Simulation summary

At the r2SCAN level, HfZr3Ge2C2 in P3m1, No. 156 shows a (ρλ)_max (worst transport axis) of 24.9 ×10⁻¹⁶ Ω m².
According to r2SCAN+rVV10, Ba3GdScS6 in R-3c, No. 167 has a computed energy band gap of 2.23 eV.
At the r2SCAN+U+rVV10 level, Ni2IBr3 in P-3m1, No. 164 shows a conduction-band density-of-states effective mass of 9.3 m0, an effective density of states at the conduction band edge at 300 K of 7.1e+20 cm⁻³, a ΔE to next CB (same spin) of 0.02 eV, a mh* of 1.6 m0, a density of states effective mass of holes of 3.6 m0 and an effective density of states at the valence band edge at 300 K of 1.7e+20 cm⁻³.
According to SevenNet-l3i5 (machine-learned potential), Ce6IrO12 in R-3 has an isotropic shear modulus μ (Hill approximation) of 53.52 GPa, a VRH Young's modulus of 143.0 GPa, a C11 of 212.2 GPa, a C12 of 113.3 GPa, a C13 of 107.8 GPa and a C33 of 222.8 GPa.
According to HSE06, MnGa2Cl4 in Pbam, No. 55 has a largest magnitude of the magnetisation integrated over one Mn-centred atomic sphere of 4.48 μ_B.
According to r2SCAN + spin-orbit coupling, Pd3TlH in Pm-3m, No. 221 (remark: The undoped crystal's own electrons and holes change the coefficient by 10 μV/K or more up to 10²¹ per cm³ at 300 K, up to 10²¹ at 600 K and up to 10²¹ at 900 K, and the second set's often at heavier doping and lower temperature too. Those values hang on the overlap, and on giving electrons and holes the same relaxation time. r2SCAN can close a real gap. HSE06 gives these bands no gap) has a S (undoped, τ ∝ 1/DOS, 300 K) of 3 μV/K, a S (undoped, τ ∝ 1/DOS, 600 K) of 7 μV/K and a S (undoped, τ ∝ 1/DOS, 900 K) of 9 μV/K.
In the lab, unstrained NbAu2 (P6/mmm) shows a = 4.61, c = 2.72 Å (diffraction). According to r2SCAN, NbAu2 in P6/mmm (+2% biaxial strain in the (0001) plane) has an a of 4.754 angstrom, a lattice constant c of 2.724 angstrom, a density ρ of 15.16 g/cc, an average nearest-neighbour interatomic distance of 2.724 angstrom, a shortest Nb–X distance (X in the first shell) of 2.724 angstrom and a longest Nb–X distance (X = first-shell neighbor) of 3.064 angstrom.
At the r2SCAN level, AlN in Fm-3m shows a largest principal value of the r2SCAN BTE lattice thermal conductivity tensor at 300 K of 75.34 W m-1 K-1.
According to r2SCAN, Sc7Ge2Te2 in Imm2, No. 44 (remark: metallic, and in good metals electrons carry most of the heat) has a Pugh's ductility index (B/G) of 1.79, a longitudinal elastic wave velocity (vl) of 5.30 km s⁻¹, a shear wave velocity of 3.00 km s⁻¹, an average sound velocity of 3.34 km s⁻¹, a Debye temp. of 352 K and a minimum lattice thermal conductivity κ_min of 0.79 W m-1 K-1.
At the r2SCAN level, CaLa3Rh2Si6 in P6/mmm shows a reflectivity (450 nm) of 43 %, a reflectivity (550 nm) of 48 %, a reflectivity (633 nm) of 44 % and a reflectivity (650 nm) of 46 %.
According to r2SCAN, Cu4NiSi2S7 in P1, No. 1 (600 K) has an upper cut-off frequency enclosing 50% of the integrated spectral thermal conductivity κ(ω) for 100 nm grains of 45 1/cm and an upper cut-off frequency enclosing 90% of the integrated spectral thermal conductivity κ(ω) for 100 nm grains of 68 1/cm.
At the r2SCAN+rVV10 level, SrPdBi in Pnma, No. 62 shows a real dielectric function ε1(633 nm) of 6.2 and an absorptive part ε2 of the complex permittivity for 633 nm light of 6.4.
At the r2SCAN level, CuPO4 in Pnma, No. 62 shows a Vzz(Cu) of -17.6 ×10²¹ V/m², a ηQ(Cu) of 0.11, a magnitude of e²qQ/h at the Cu site of 93.9 MHz, a maximum copper nuclear quadrupole resonance (NQR) frequency of 47.0 MHz, a Vzz(P) of -0.23 ×10²¹ V/m² and a ηQ(P) of 0.65.
At the PBEsol level, Hf3Sb2 in R-3m, No. 166 (remark: without LO-TO splitting) shows a highest phonon wavenumber at q = 0 (without LO–TO splitting) of 195 1/cm.
According to r2SCAN, La8CoCu2 in C2/m, No. 12 has a number of electrons in occupied 5d states per La atom of 2.4, an occupied La 5d band centre relative to EF of -1.27 eV, a number of electrons in occupied 4f states per La atom of 0.1, an occupied La 4f band centre relative to EF of -0.97 eV, a number of electrons in occupied 3d states per Co atom of 7.7 and an occupied Co 3d band centre relative to EF of -1.95 eV.
According to r2SCAN with HSE06 band edges, V(Ca) in Ca5Si2O8(CO3) in P21/c, No. 14 (at (0.33, 0.01, 0.13), Wyckoff 4e, for the growth condition that minimizes the defect's E_f) (remark: further charges may be stable) has a defect formation energy at the valence band maximum (q = -1) of 4.31 eV and a defect formation energy at the valence band maximum (q = -2) of 6.09 eV.
At the r2SCAN+SOC level, MgCu2-type LaAl2 shows a D(E) averaged from about 0.4 eV below to about 0.4 eV above EF of 0.553 states/eV per atom.
According to r2SCAN, Ag2SnF8 in C2/m, No. 12 has a ΘCW of -7.2 K.
According to r2SCAN, the crystalline Re3Tc–a-Al2O3 interface, interfacial oxygen 2 nm⁻² (remark: a learned potential made the glass) has a work function of the separated electrode of 5.002 eV and an unrelaxed work of separation of 1.461 J m-2.
At the r2SCAN with HSE06's shift level, amorphous Ta0.64Si0.18Hf0.12Ti0.06O2.32 (remark: a learned potential made the glass) shows a computed Tauc optical gap of 4.788 eV and an index of refraction (n) for 633 nm light of 1.985.
At the r2SCAN level, Rb2PrPuO6 in Fm-3m, No. 225 shows a M_tot (excl. 4f) of 0.00 μB per formula unit.
According to r2SCAN, BaMgIn2Ge in Imm2 has a (ρλ)_max (worst transport axis) of 54.3 ×10⁻¹⁶ Ω m².
At the r2SCAN+rVV10 level, In2SbP in Cm, No. 8 shows a computed direct band gap of 0.22 eV and a computed band gap in the presence of spin-orbit coupling of 0.14 eV.
According to r2SCAN, MgRhIn5 in P4/mmm, No. 123 has a shear modulus of elasticity of 8.9 GPa, a Young's modulus (Y) of 25.6 GPa, a Poisson ratio (ν) of 0.43, a density ρ of 7.39 g/cc, an inverse volume compressibility of 63.4 GPa and a universal anisotropy factor AU of 6.2.
According to r2SCAN, SrIn2Al2 in I4/mmm, No. 139 (remark: metallic, and in good metals electrons carry most of the heat) has a Pugh's ductility index (B/G) of 2.00, a longitudinal elastic wave velocity (vl) of 4.14 km s⁻¹, a shear wave velocity of 2.27 km s⁻¹, an average sound velocity of 2.53 km s⁻¹, a Debye temp. of 256 K and a minimum lattice thermal conductivity κ_min of 0.56 W m-1 K-1.
According to HSE06, PdInBi in F-43m, No. 216 has a computed energy band gap of 0.00 eV.
According to r2SCAN, InZr4N5 in I4/m has a density ρ of 7.46 g/cc, an E_compound − E_competing phases of 227 meV per atom, a cohesion energy of 6.34 eV atom⁻¹ and a density of states at the Fermi energy of 0.26 per eV per atom.
According to r2SCAN, Fe6NiIr in P4/mmm, No. 123 has a number of electrons in occupied 3d states per Fe atom of 6.7, an occupied Fe 3d band centre relative to EF of -2.88 eV, a number of electrons in occupied 3d states per Ni atom of 8.7, an occupied Ni 3d band centre relative to EF of -3.16 eV, a number of electrons in occupied 5d states per Ir atom of 8.1 and an occupied Ir 5d band centre relative to EF of -3.56 eV.
At the DD-RSH-CAM level, Mg(Sn) in MgSnN2 in I-42d, No. 122 (remark: further charges may be stable) shows a (0/-1) defect level above the top of the valence band of 1.09 eV, a (0/-1) defect level below the bottom of the conduction band of 1.48 eV, a (-1/-2) defect level above the top of the valence band of 1.76 eV and a (-1/-2) defect level below the bottom of the conduction band of 0.81 eV.
At the LDA level, In4Bi3P in P-43m, No. 215 shows a computed energy band gap of 0.00 eV.
At the r2SCAN level, ZnIn5Ga4 in C2/m, No. 12 shows a Fermi-level density of states of 0.38 per eV per atom.
According to r2SCAN, HfTi4Ni in P4/mmm, No. 123 has a magnitude of e²qQ/h at the Ni site of 9.44 MHz and a maximum nickel nuclear quadrupole resonance (NQR) frequency of 4.72 MHz.